cubic BP(110) on hexagonal Si3N4(10-10) | r2SCAN+rVV10 | work of separation 2.24 J/m² | shortest distance across 1.55 Å | interface dipole -0.07 eV
cubic GeTe [Fm-3m] | HSE06 | electronic permittivity 66.7 | refractive index 8.17 | birefringence 0.000 | reflectance below the gap 0.611 | electronic polarisability 12.0 Å³ per formula unit; vs lab value: GeTe (R3m): electronic permittivity 36 (295 K), refractive index 6
orthorhombic Zr2Co3Cu4 [No. 69] | r2SCAN+SOC | orbital moments (spins along c, Zr) -0.001 μB | orbital moments (spins along b, Zr) -0.005 μB
antiperovskite Ca3NSb, at p = 3 GPa | AM05 | volume 21 Å³/atom; vs lab value: Ca3NSb (Pm-3m) at ambient pressure: volume 22.87 Å³/atom (diffraction)
monoclinic Mg3Zr2TiN6 [No. 12] | PET-OMAD-S (machine-learned potential) | bulk modulus 192 GPa
tetragonal HfTi2Pd4Sb4(001) surface [No. 121], top layer half a plane of Pd, then HfSb2, from the bulk band edges | HSE06 | surface electron affinity 3.8 eV
hexagonal La2O3, N_O-Si_La complex | r²SCAN | transition level above valence band (+3/+2) 1.22 eV | transition level above valence band (+2/0) 1.32 eV | transition level above valence band (0/-2) 4.06 eV
trirutile Fe2TeO6 | r2SCAN+U | largest spin moment within a sphere 4.02 μB | best other order less best altermagnet -13 meV per magnetic atom; vs lab value: ordered moment 4.35 μB (for Fe, 3 K, neutron powder diffraction)